| Compound | Space group | Case | Method | Remark | Computed energy gap [eV] | experiment |
|---|---|---|---|---|---|---|
| BeCu2SiTeSe3 | P1 | - | HSE06 | - | 1.89 | - |
| RbCrSe₂ | R3̄m | on the lattice of CsCrSe2 | PBEsol+DMFT | - | 1.36 | - |
| CaPtAl (101̄0) surface | P6̄2m | 5.9 Å film | PBEsol | - | 0.00 | - |
| Li₂CeCl₆ | P3̄1c | - | HSE06 | - | 3.22 | - |
| Fr₄KF₅ | I4/m | - | HSE06 | - | 6.39 | - |
| AgAl₅Se₈ | P4̄2m | - | SCAN | - | 1.76 | - |
| Mn₇Ni | Pmmm | - | PBEsol | doubtful | 0.00 | - |
| cubic perovskite CsSnCl₃ | - | on the r2SCAN+rVV10 structure | G0W0@PBE | - | 1.70 | band gap 2.83 eV (cubic perovskite, powder, 300 K, UV-visible diffuse reflectance) |
| LiTiRhPb | F-43m | at 5 GPa | DD-r²SCANH | - | 1.45 | - |
| ScNbIn | I4mm | - | HSE06 | - | 0.00 | - |
| Rb₃PrSm₂Te₆ | C2/m | - | HSE06 | 4f levels left out | 1.91 | - |
| delafossite CuScO2 | R-3m | - | LDA | - | 2.15 | optical gap 3.88 eV (3-layer polytype, powder, UV-vis absorption spectra) |
| ZrC₂ | P6/mmm | on the lattice of ZrB2 | HSE06 | - | 0.00 | - |
| Li3TaO4 | P2/c | - | HSE06 | - | 6.30 | Li3TaO4 (alloy, Fm-3m): band gap 4.65 eV |
| Eu₂MgNbO₆ | P2₁/c | - | HSE06 | - | 0.00 | - |
| Sr₃Ni₂Ga₉ | Immm | - | r2SCAN | - | 0.00 | - |
| BaLuIn2 | P4/mmm | - | OFR2 | - | 0.00 | - |
| SmCrTeO₆ | P3̄1c | - | HSE06 | 4f levels left out | 4.48 | - |
| Sc(H2PO4)3 | R3c | - | HSE06 | - | 7.35 | - |
| SrCaRh₂Zn | Imm2 | - | r2SCAN | - | 0.00 | - |
| CaVScO₄ | P2₁/c | chemically disordered alloy | HSE06 | - | 2.86 | - |
| NaAgAs2O6 | C2/c | - | HSE06 | - | 2.98 | - |
| CaAg₉Al₂ | I4₁/amd | - | HSE06 | - | 0.00 | - |
| Y₅IrTe₄ | I4/mmm | - | HSE06 | - | 0.00 | - |